DFT (r2SCAN) gives SrCd2Ge2 [I4/mmm] (remark: doubtful: it includes the strain energy of another functional's geometry) an enthalpy of formation of -0.4 eV/atom.

When SnS2 (P-3m1) is measured, the surface ionisation energy is 6.44 eV (single crystal, 300 K, slight surface contamination, possible band bending, XPS). HSEsol gives a sheet of 4H-SnS2 [P63mc] (2 layers) a valence band maximum below the vacuum level of 7.3 eV.

r2SCAN+rVV10 predicts that cesium tin tribromide [I4/mcm] has a D_calc of 4.29 g cm⁻³, an energy above the convex hull of competing phases of 1 meV atom⁻¹ and a cohesive energy Ec of 3.09 eV/atom.

r2SCAN+rVV10 gives Hg2InSe3I [P1] an electron effective mass for density of states calculations of 0.16 m_e, a lightest principal electron mass of 0.15 m_e, a heaviest principal electron mass of 0.20 m_e, an energy of the next band above the CBM at the same k-point, relative to the CBM of 1.50 eV, a density of states effective mass of holes mdh of 1.53 m_e and a hole effective mass in the lightest direction of 0.30 m_e.

r2SCAN+rVV10 gives FeAu3Cl6 [R-3] an average volume per atom of 23 Å3/atom.

HSE06+D3 predicts that SrSeS [Ima2] has a calculated direct gap Eg^dir of 2.85 eV, a D_calc of 4.50 g cm⁻³ and an energy above the convex hull of competing phases of 25 meV atom⁻¹.

the learned potential PET-MAD, at its own relaxed structure and not DFT's predicts that Sc2PH2 [P-3m1] has a volume V after geometry optimisation with a machine-learned force field of 13.14 Å3/atom, a formation energy from a machine learning potential at its own optimized geometries of -1.091 eV/atom and a formation energy with respect to competing phases, with relaxations and energies from the same ML interatomic potential of 40 meV atom⁻¹.

r2SCAN+rVV10 gives BaSbAs [Cmcm] a D_calc of 5.83 g cm⁻³, an energy above the convex hull of competing phases of 15 meV atom⁻¹, a cohesive energy Ec of 3.64 eV/atom and a total density of states (TDOS) at EF of 0.34 per eV per atom.

DFT (r2SCAN) predicts that NaLi2Bi [Fm-3m] has a D_calc of 4.83 g cm⁻³ and an energy above the convex hull of competing phases of -7 meV atom⁻¹.

Experimentally, TiSi2 (Fddd) has a formation enthalpy of -42.9 kcal/mol (298 K). DFT (PBE) gives titanium disilicide [I4/mcm] (remark: doubtful: it includes the strain energy of another functional's geometry) an enthalpy of formation of 0.0 eV/atom.

In experiments on Ru (P63/mmc) at ambient pressure, the C11 is 576.3 GPa and the C33 is 640.5 GPa. In experiments on Ru (hcp, P63/mmc) at ambient pressure, the shear modulus is 173 GPa, the Young's modulus is 432 GPa and the C12 is 188 GPa (300 K). In experiments on Ru (hexagonal, P63/mmc) at ambient pressure, the C13 is 168 GPa (single crystal, 298 K). PET-OMAD-S (machine-learned potential) predicts that hexagonal close-packed ruthenium metal (under 9 GPa pressure) has a G_VRH of 210.9 GPa, an isotropic Young's modulus in the Voigt–Reuss–Hill (VRH) scheme of 530.0 GPa, an elastic stiffness coefficient c11 of 645.4 GPa, an elastic stiffness coefficient c12 of 197.3 GPa, an elastic stiffness coefficient c13 of 219.0 GPa and an elastic stiffness coefficient c33 of 705.0 GPa.

DFT (r2SCAN) gives In substituting for Al (In_{Al}) (site 3 of 3) in TiTaAl6 [Cmmm] (1 out of 24) a ΔE_sub of 1.1 eV.